Simulation summary

ordered Hf₀.₅Ti₀.₅H₂ (space group P4/mmm, tetragonal)
functional: PET-OMAD-S (machine-learned potential)
remark: doubtful: it relaxed to a cell whose proportions differ from the given one's by over 8%
mean linear thermal expansion coefficient at 300 K: 4.739 10⁻⁶/K
mean Grüneisen parameter at 300 K: 1.013
heat capacity at constant pressure at 300 K: 28.269 J/(mol K)
entropy at 298.15 K: 35.55 J/(mol K)

LiLa₂PO₆ (space group C2, monoclinic)
functional: a learned potential, harmonic, on a structure that the potential relaxed and DFT didn't
ratio of the lowest phonon gap's upper edge to its lower (1 if there is no gap) by a learned potential: 1.35
zero-point energy by a learned potential: 78.4 meV per atom
vibrational entropy at 298 K by a learned potential: 180 J/(mol K)

ordered AlAs₀.₅P₀.₅ (space group R-3m, rhombohedral)
functional: PET-OMAD-S (machine-learned potential)
lowest optical phonon at the zone centre (negative if imaginary): 117.8 cm⁻¹
mean linear thermal expansion coefficient at 300 K: 12.39 10⁻⁶/K
thermal expansion coefficient across the c axis at 300 K: 30.53 10⁻⁶/K
thermal expansion coefficient along the c axis at 300 K: -23.89 10⁻⁶/K
mean Grüneisen parameter at 300 K: 1.520
heat capacity at constant pressure at 300 K: 46.88 J/(mol K)

Al2NP (space group P3m1)
functional: PET-OMAD-S (machine-learned potential)
entropy at 298.15 K: 70.68 J/(mol K)

KF (space group Fm-3m)
functional: GGA-PBE
mean linear thermal expansion coefficient at 300 K: 36.60 10⁻⁶/K
mean Grüneisen parameter at 300 K: 1.616
heat capacity at constant pressure at 300 K: 50.06 J/(mol K)
entropy at 298.15 K: 69.32 J/(mol K)
measured: linear thermal expansion coefficient = 31.7 10⁻⁶/K (NaCl structure, 300 K, dilatometer), Grüneisen parameter = 1.45 (298 K, thermal expansion), heat capacity = 49.04 J/(mol K) (298 K), standard entropy = 66.6 J/(mol K) (298.15 K, evaluated compilation)

RbVWO6 (space group Cc), element: Rb
functional: a learned potential, harmonic, on a structure that the potential relaxed and DFT didn't
ratio of the lowest phonon gap's upper edge to its lower (1 if there is no gap) by a learned potential: 1.04
zero-point energy by a learned potential: 69.7 meV per atom
vibrational entropy at 298 K by a learned potential: 200.7 J/(mol K)
mean frequency of Rb's vibrations by a learned potential: 56 cm⁻¹
root-mean-square displacement of Rb along one axis at 298 K by a learned potential: 0.181 Å

cubic SrF2 (space group Fm-3m), at 12 GPa
functional: PET-OMAD-S (machine-learned potential)
lowest optical phonon at the zone centre (negative if imaginary): 286.0 cm⁻¹
mean linear thermal expansion coefficient at 300 K: 9.232 10⁻⁶/K
mean Grüneisen parameter at 300 K: 1.367
heat capacity at constant pressure at 300 K: 65.67 J/(mol K)
entropy at 298.15 K: 69.96 J/(mol K)
measured: SrF2 (Fm-3m) at ambient pressure: heat capacity = 69.9 J/(mol K) (polycrystal, cast), standard entropy = 82.13 J/(mol K) (298 K); SrF2 (fluorite, Fm-3m) at ambient pressure: linear thermal expansion coefficient = 18 10⁻⁶/K (300 K), Grüneisen parameter = 1.62 (thermal expansion data)

ordered Ge₀.₇₅Si₀.₂₅ (space group P-4m2, tetragonal)
functional: PET-OMAD-S (machine-learned potential)
entropy at 298.15 K: 29.45 J/(mol K)

BaPbCl₄ (barium lead chloride) (space group P4/mmm, tetragonal)
functional: a learned potential, harmonic, on a structure that the potential relaxed and DFT didn't
ratio of the lowest phonon gap's upper edge to its lower (1 if there is no gap) by a learned potential: 1
zero-point energy by a learned potential: 21.9 meV per atom
vibrational entropy at 298 K by a learned potential: 260.4 J/(mol K)

omega-Ti, pressurized to 6 GPa
functional: PET-OMAD-S (machine-learned potential)
lowest optical phonon at the zone centre (negative if imaginary): 124.7 cm⁻¹
mean linear thermal expansion coefficient at 300 K: 4.987 10⁻⁶/K
thermal expansion coefficient across the c axis at 300 K: 7.237 10⁻⁶/K
thermal expansion coefficient along the c axis at 300 K: 0.488 10⁻⁶/K
mean Grüneisen parameter at 300 K: 0.805
heat capacity at constant pressure at 300 K: 23.12 J/(mol K)
measured: Ti (P6/mmm) at ambient pressure: linear thermal expansion coefficient = 8.36 10⁻⁶/K (polycrystal, 300 K, X-ray diffraction), linear thermal expansion coefficient = 8.44 10⁻⁶/K (polycrystal, in the basal plane, 300 K, X-ray diffraction), linear thermal expansion coefficient = 8.25 10⁻⁶/K (polycrystal, along c, 300 K, X-ray diffraction); Ti (P63/mmc) at ambient pressure: Grüneisen parameter = 1.18 (at normal volume (V/V0 = 1)); Ti (hcp, P63/mmc) at ambient pressure: heat capacity = 25 J/(mol K) (300 K)

InAl₂P₂As (space group P3m1, trigonal)
functional: GGA-PBEsol
entropy at 298.15 K: 164.52 J/(mol K)

hexagonal Gd₂O₃
functional: a learned potential, harmonic, at constant volume, on a structure that the potential relaxed and DFT didn't
harmonic heat capacity at 298 K by a learned potential: 103.5 J/(mol K)
measured: Gd2O3 (Ia-3): heat capacity = 106.7 J/(mol K) (298.15 K)

NiAs-type NiSb
functional: PET-OMAD-S (machine-learned potential)
lowest optical phonon at the zone centre (negative if imaginary): 141.3 cm⁻¹
mean linear thermal expansion coefficient at 300 K: 16.06 10⁻⁶/K
thermal expansion coefficient across the c axis at 300 K: 14.70 10⁻⁶/K
thermal expansion coefficient along the c axis at 300 K: 18.78 10⁻⁶/K
mean Grüneisen parameter at 300 K: 2.341
heat capacity at constant pressure at 300 K: 49.14 J/(mol K)
measured: heat capacity = 49.7 J/(mol K) (B8, 298 K)

cubic BAs (space group F-43m, cubic)
functional: PET-OMAD-S (machine-learned potential)
mean linear thermal expansion coefficient at 300 K: 3.885 10⁻⁶/K
mean Grüneisen parameter at 300 K: 0.738
heat capacity at constant pressure at 300 K: 34.82 J/(mol K)
entropy at 298.15 K: 32.66 J/(mol K)
measured: linear thermal expansion coefficient = 3.6 10⁻⁶/K (zinc blende, 300 K, single-crystal XRD plus neutron powder diffraction), Grüneisen parameter = 0.84 (300 K, from expansion and specific heat), heat capacity = 32.382 J/(mol K) (298.15 K), standard entropy = 31.5 J/(mol K) (298 K)

Sr₄Ti₅P₂O₉ (space group P4/mmm, tetragonal)
functional: a learned potential, harmonic, at constant volume, on a structure that the potential relaxed and DFT didn't
harmonic heat capacity at 298 K by a learned potential: 410 J/(mol K)

perovskite KMgF3 (space group Pm-3m)
functional: GGA-PBEsol
lowest optical phonon at the zone centre (negative if imaginary): 147.5 cm⁻¹
mean linear thermal expansion coefficient at 300 K: 18.11 10⁻⁶/K
mean Grüneisen parameter at 300 K: 1.436
heat capacity at constant pressure at 300 K: 110.30 J/(mol K)
entropy at 298.15 K: 122.90 J/(mol K)
measured: Grüneisen parameter = 1.6